Q: What does DFT-r2SCAN give for barium indium oxide (Ba4In6O13) (Iba2)?
A: The molar heat capacity at constant volume at 50 K is 122 J/(mol K), the molar heat capacity at constant volume at 100 K is 269 J/(mol K), the molar heat capacity at constant volume at 200 K is 419 J/(mol K), the molar heat capacity at constant volume at 298 K is 485 J/(mol K), the molar heat capacity at constant volume at 600 K is 547 J/(mol K) and the molar heat capacity at constant volume at 1000 K is 564 J/(mol K).

Task: estimate the DFT-r2SCAN result for barium scandium oxide (Ba3Sc4O9) (R-3).
Answer: molar heat capacity at constant volume at 50 K 62 J/(mol K), molar heat capacity at constant volume at 100 K 152 J/(mol K), molar heat capacity at constant volume at 200 K 272 J/(mol K), molar heat capacity at constant volume at 298 K 328 J/(mol K), molar heat capacity at constant volume at 600 K 378 J/(mol K) and molar heat capacity at constant volume at 1000 K 390 J/(mol K)

Q: What does DFT-r2SCAN give for sodium scandium sulfide (NaScS2) (R-3m)?
A: The molar heat capacity at constant volume at 50 K is 15.6 J/(mol K), the molar heat capacity at constant volume at 100 K is 50.8 J/(mol K), the molar heat capacity at constant volume at 200 K is 82.0 J/(mol K), the molar heat capacity at constant volume at 298 K is 90.8 J/(mol K), the molar heat capacity at constant volume at 600 K is 97.6 J/(mol K) and the molar heat capacity at constant volume at 1000 K is 98.8 J/(mol K).

Q: What does r²SCAN+rVV10 give for rubidium zinc antimonide (Rb4ZnSb2) (R-3m)?
A: The molar heat capacity at constant volume at 50 K is 122.5 J/(mol K), the molar heat capacity at constant volume at 100 K is 154.7 J/(mol K), the molar heat capacity at constant volume at 200 K is 168.7 J/(mol K), the molar heat capacity at constant volume at 298 K is 171.5 J/(mol K), the molar heat capacity at constant volume at 600 K is 173.6 J/(mol K) and the molar heat capacity at constant volume at 1000 K is 174.3 J/(mol K).

Q: What does r²SCAN+rVV10 give for BiInSe2 (R3m)?
A: The molar heat capacity at constant volume at 50 K is 60.8 J/(mol K), the molar heat capacity at constant volume at 100 K is 86.4 J/(mol K), the molar heat capacity at constant volume at 200 K is 96.0 J/(mol K), the molar heat capacity at constant volume at 298 K is 98.0 J/(mol K), the molar heat capacity at constant volume at 600 K is 99.2 J/(mol K) and the molar heat capacity at constant volume at 1000 K is 99.6 J/(mol K).

Q: What does DFT-r2SCAN give for BiMgO3 (R3)?
A: The molar heat capacity at constant volume at 50 K is 16.0 J/(mol K), the molar heat capacity at constant volume at 100 K is 42.0 J/(mol K), the molar heat capacity at constant volume at 200 K is 82.0 J/(mol K), the molar heat capacity at constant volume at 298 K is 100.5 J/(mol K), the molar heat capacity at constant volume at 600 K is 117.5 J/(mol K) and the molar heat capacity at constant volume at 1000 K is 122.0 J/(mol K).

Task: estimate the r²SCAN+U result for lanthanum molybdenum oxide (La3MoO7) (P212121).
Answer: molar heat capacity at constant volume at 50 K 44 J/(mol K), molar heat capacity at constant volume at 100 K 107 J/(mol K), molar heat capacity at constant volume at 200 K 188 J/(mol K), molar heat capacity at constant volume at 298 K 226 J/(mol K), molar heat capacity at constant volume at 600 K 260 J/(mol K) and molar heat capacity at constant volume at 1000 K 268 J/(mol K)

Task: estimate the DFT-r2SCAN result for AsBiCa2O6 (Cmc21).
Answer: molar heat capacity at constant volume at 50 K 39 J/(mol K), molar heat capacity at constant volume at 100 K 92 J/(mol K), molar heat capacity at constant volume at 200 K 161 J/(mol K), molar heat capacity at constant volume at 298 K 195 J/(mol K), molar heat capacity at constant volume at 600 K 232 J/(mol K) and molar heat capacity at constant volume at 1000 K 243 J/(mol K)

Task: estimate the DFT-r2SCAN result for Cu2GeHgSSe3 (Cm).
Answer: molar heat capacity at constant volume at 50 K 76.0 J/(mol K), molar heat capacity at constant volume at 100 K 135.2 J/(mol K), molar heat capacity at constant volume at 200 K 177.6 J/(mol K), molar heat capacity at constant volume at 298 K 188.8 J/(mol K), molar heat capacity at constant volume at 600 K 196.8 J/(mol K) and molar heat capacity at constant volume at 1000 K 198.4 J/(mol K)

Q: What does DFT-r2SCAN give for intermetallic K2CdSn (Cmcm)?
A: The molar heat capacity at constant volume at 50 K is 62.8 J/(mol K), the molar heat capacity at constant volume at 100 K is 86.8 J/(mol K), the molar heat capacity at constant volume at 200 K is 96.0 J/(mol K), the molar heat capacity at constant volume at 298 K is 98.0 J/(mol K), the molar heat capacity at constant volume at 600 K is 99.2 J/(mol K) and the molar heat capacity at constant volume at 1000 K is 99.6 J/(mol K).

Q: What does DFT-r2SCAN give for TiO2-II (Pbcn)?
A: The molar heat capacity at constant volume at 50 K is 3.9 J/(mol K), the molar heat capacity at constant volume at 100 K is 16.8 J/(mol K), the molar heat capacity at constant volume at 200 K is 41.7 J/(mol K), the molar heat capacity at constant volume at 298 K is 55.2 J/(mol K), the molar heat capacity at constant volume at 600 K is 68.7 J/(mol K) and the molar heat capacity at constant volume at 1000 K is 72.6 J/(mol K).
Measurements on TiO2 (rutile, P42/mnm) find a heat capacity of 55.02 J/(mol K) (298 K).

Q: What does DFT-r2SCAN give for LiGaSe2 (Pna21)?
A: The molar heat capacity at constant volume at 50 K is 28.8 J/(mol K), the molar heat capacity at constant volume at 100 K is 56.0 J/(mol K), the molar heat capacity at constant volume at 200 K is 82.4 J/(mol K), the molar heat capacity at constant volume at 298 K is 91.2 J/(mol K), the molar heat capacity at constant volume at 600 K is 97.6 J/(mol K) and the molar heat capacity at constant volume at 1000 K is 98.8 J/(mol K).
As measured, it has a heat capacity of 96.2 J/(mol K) (295 K, calorimetry).

Q: What does DFT-r2SCAN give for barium yttrium silver sulfide (Ba2YAg5S6) (C2/m)?
A: The molar heat capacity at constant volume at 50 K is 146 J/(mol K), the molar heat capacity at constant volume at 100 K is 245 J/(mol K), the molar heat capacity at constant volume at 200 K is 314 J/(mol K), the molar heat capacity at constant volume at 298 K is 332 J/(mol K), the molar heat capacity at constant volume at 600 K is 344 J/(mol K) and the molar heat capacity at constant volume at 1000 K is 347 J/(mol K).

Task: estimate the r²SCAN+U+rVV10 result for francium iron chloride (Fr3Fe2Cl9) (P63/mmc).
Answer: molar heat capacity at constant volume at 50 K 151 J/(mol K), molar heat capacity at constant volume at 100 K 246 J/(mol K), molar heat capacity at constant volume at 200 K 314 J/(mol K), molar heat capacity at constant volume at 298 K 332 J/(mol K), molar heat capacity at constant volume at 600 K 344 J/(mol K) and molar heat capacity at constant volume at 1000 K 347 J/(mol K)

Task: estimate the r²SCAN+rVV10 result for silver indium sulfide (AgIn5S8) (P-42m).
Answer: molar heat capacity at constant volume at 50 K 115 J/(mol K), molar heat capacity at constant volume at 100 K 200 J/(mol K), molar heat capacity at constant volume at 200 K 290 J/(mol K), molar heat capacity at constant volume at 298 K 319 J/(mol K), molar heat capacity at constant volume at 600 K 342 J/(mol K) and molar heat capacity at constant volume at 1000 K 346 J/(mol K)

Q: What does DFT-r2SCAN give for Lu2Si2O7 (C2/m)?
A: The molar heat capacity at constant volume at 50 K is 31 J/(mol K), the molar heat capacity at constant volume at 100 K is 77 J/(mol K), the molar heat capacity at constant volume at 200 K is 145 J/(mol K), the molar heat capacity at constant volume at 298 K is 187 J/(mol K), the molar heat capacity at constant volume at 600 K is 242 J/(mol K) and the molar heat capacity at constant volume at 1000 K is 262 J/(mol K).

Q: What does r²SCAN+U give for NiSO4·H2O (C2/c)?
A: The molar heat capacity at constant volume at 50 K is 17.1 J/(mol K), the molar heat capacity at constant volume at 100 K is 49.5 J/(mol K), the molar heat capacity at constant volume at 200 K is 95.4 J/(mol K), the molar heat capacity at constant volume at 298 K is 125.1 J/(mol K), the molar heat capacity at constant volume at 600 K is 172.8 J/(mol K) and the molar heat capacity at constant volume at 1000 K is 196.2 J/(mol K).
Experiment gives NiSO4·H2O (C2/c) a heat capacity of 160 J/(mol K) for NiSO4(H2O) (289 to 373 K, mean over 16-100 C).

Task: estimate the r²SCAN+rVV10 result for Mg2Sn2As3P (C2).
Answer: molar heat capacity at constant volume at 50 K 57.6 J/(mol K), molar heat capacity at constant volume at 100 K 113.6 J/(mol K), molar heat capacity at constant volume at 200 K 167.2 J/(mol K), molar heat capacity at constant volume at 298 K 183.2 J/(mol K), molar heat capacity at constant volume at 600 K 195.2 J/(mol K) and molar heat capacity at constant volume at 1000 K 197.6 J/(mol K)

Q: What does DFT-r2SCAN give for LiScO2 (I41/amd)?
A: The molar heat capacity at constant volume at 50 K is 5.6 J/(mol K), the molar heat capacity at constant volume at 100 K is 24.0 J/(mol K), the molar heat capacity at constant volume at 200 K is 58.8 J/(mol K), the molar heat capacity at constant volume at 298 K is 76.4 J/(mol K), the molar heat capacity at constant volume at 600 K is 92.8 J/(mol K) and the molar heat capacity at constant volume at 1000 K is 97.2 J/(mol K).

Q: What does r²SCAN+rVV10 give for chromium niobium sulfide (CrNbS5) (P21/m)?
A: The molar heat capacity at constant volume at 50 K is 23.8 J/(mol K), the molar heat capacity at constant volume at 100 K is 72.8 J/(mol K), the molar heat capacity at constant volume at 200 K is 131.6 J/(mol K), the molar heat capacity at constant volume at 298 K is 152.6 J/(mol K), the molar heat capacity at constant volume at 600 K is 168.7 J/(mol K) and the molar heat capacity at constant volume at 1000 K is 172.2 J/(mol K).

Q: What does DFT-r2SCAN give for potassium strontium zinc oxide (K2SrZn2O4) (C2/m)?
A: The molar heat capacity at constant volume at 50 K is 49.5 J/(mol K), the molar heat capacity at constant volume at 100 K is 111.6 J/(mol K), the molar heat capacity at constant volume at 200 K is 171.9 J/(mol K), the molar heat capacity at constant volume at 298 K is 195.3 J/(mol K), the molar heat capacity at constant volume at 600 K is 216.0 J/(mol K) and the molar heat capacity at constant volume at 1000 K is 221.4 J/(mol K).

Task: estimate the DFT-r2SCAN result for MnCo2Ga3 (P4/mmm).
Answer: molar heat capacity at constant volume at 50 K 30.0 J/(mol K), molar heat capacity at constant volume at 100 K 87.0 J/(mol K), molar heat capacity at constant volume at 200 K 129.0 J/(mol K), molar heat capacity at constant volume at 298 K 139.8 J/(mol K), molar heat capacity at constant volume at 600 K 147.0 J/(mol K) and molar heat capacity at constant volume at 1000 K 148.8 J/(mol K)

Task: estimate the DFT-r2SCAN result for scandium tin oxide (Sc6Sn2O) (P-3m1).
Answer: molar heat capacity at constant volume at 50 K 50.4 J/(mol K), molar heat capacity at constant volume at 100 K 129.6 J/(mol K), molar heat capacity at constant volume at 200 K 189.9 J/(mol K), molar heat capacity at constant volume at 298 K 207.9 J/(mol K), molar heat capacity at constant volume at 600 K 219.6 J/(mol K) and molar heat capacity at constant volume at 1000 K 223.2 J/(mol K)

Task: estimate the r²SCAN+rVV10 result for intermetallic Nd3Au3Bi4 (I-43d).
Answer: molar heat capacity at constant volume at 50 K 149 J/(mol K), molar heat capacity at constant volume at 100 K 216 J/(mol K), molar heat capacity at constant volume at 200 K 240 J/(mol K), molar heat capacity at constant volume at 298 K 245 J/(mol K), molar heat capacity at constant volume at 600 K 248 J/(mol K) and molar heat capacity at constant volume at 1000 K 249 J/(mol K)

Task: estimate the DFT-r2SCAN result for Zr4Fe4Si7 (I4/mmm).
Answer: molar heat capacity at constant volume at 50 K 38 J/(mol K), molar heat capacity at constant volume at 100 K 153 J/(mol K), molar heat capacity at constant volume at 200 K 282 J/(mol K), molar heat capacity at constant volume at 298 K 327 J/(mol K), molar heat capacity at constant volume at 600 K 362 J/(mol K) and molar heat capacity at constant volume at 1000 K 369 J/(mol K)

Task: estimate the DFT-r2SCAN result for ordered Hf0.875Ti0.125O2 (P1).
Answer: molar heat capacity at constant volume at 50 K 8.1 J/(mol K), molar heat capacity at constant volume at 100 K 22.2 J/(mol K), molar heat capacity at constant volume at 200 K 43.8 J/(mol K), molar heat capacity at constant volume at 298 K 56.4 J/(mol K), molar heat capacity at constant volume at 600 K 69.0 J/(mol K) and molar heat capacity at constant volume at 1000 K 72.6 J/(mol K)

Task: estimate the r²SCAN+rVV10 result for Ag4I3Br (I-42m).
Answer: molar heat capacity at constant volume at 50 K 128.0 J/(mol K), molar heat capacity at constant volume at 100 K 174.4 J/(mol K), molar heat capacity at constant volume at 200 K 192.8 J/(mol K), molar heat capacity at constant volume at 298 K 196.0 J/(mol K), molar heat capacity at constant volume at 600 K 198.4 J/(mol K) and molar heat capacity at constant volume at 1000 K 199.2 J/(mol K)

Task: estimate the r²SCAN+rVV10 result for 1T-tantalum diselenide (TaSe2).
Answer: molar heat capacity at constant volume at 50 K 23.1 J/(mol K), molar heat capacity at constant volume at 100 K 49.5 J/(mol K), molar heat capacity at constant volume at 200 K 66.6 J/(mol K) and molar heat capacity at constant volume at 298 K 71.1 J/(mol K)

Q: What does r²SCAN+rVV10 give for Ho6RhBi2 (P-62m)?
A: The molar heat capacity at constant volume at 50 K is 135.0 J/(mol K), the molar heat capacity at constant volume at 100 K is 194.4 J/(mol K), the molar heat capacity at constant volume at 200 K is 216.0 J/(mol K), the molar heat capacity at constant volume at 298 K is 220.5 J/(mol K), the molar heat capacity at constant volume at 600 K is 223.2 J/(mol K) and the molar heat capacity at constant volume at 1000 K is 224.1 J/(mol K).

Q: What does DFT-r2SCAN give for AlCuSeTe (Cc)?
A: The molar heat capacity at constant volume at 50 K is 34.0 J/(mol K), the molar heat capacity at constant volume at 100 K is 63.2 J/(mol K), the molar heat capacity at constant volume at 200 K is 86.0 J/(mol K), the molar heat capacity at constant volume at 298 K is 92.8 J/(mol K), the molar heat capacity at constant volume at 600 K is 98.0 J/(mol K) and the molar heat capacity at constant volume at 1000 K is 99.2 J/(mol K).

Task: estimate the r²SCAN+rVV10 result for cadmium hydroxychloride (Cd(OH)Cl) (P63mc).
Answer: molar heat capacity at constant volume at 50 K 22.0 J/(mol K), molar heat capacity at constant volume at 100 K 42.4 J/(mol K), molar heat capacity at constant volume at 200 K 63.6 J/(mol K), molar heat capacity at constant volume at 298 K 74.4 J/(mol K), molar heat capacity at constant volume at 600 K 86.0 J/(mol K) and molar heat capacity at constant volume at 1000 K 90.4 J/(mol K)

Task: estimate the DFT-r2SCAN result for cubic diamond (carbon) (C).
Answer: molar heat capacity at constant volume at 50 K 0.0 J/(mol K), molar heat capacity at constant volume at 100 K 0.2 J/(mol K), molar heat capacity at constant volume at 200 K 2.3 J/(mol K), molar heat capacity at constant volume at 298 K 6.0 J/(mol K), molar heat capacity at constant volume at 600 K 15.9 J/(mol K) and molar heat capacity at constant volume at 1000 K 21.0 J/(mol K)
When C (Fd-3m) is measured, the heat capacity is 6.13 J/(mol K) (diamond, 300 K, type IIb).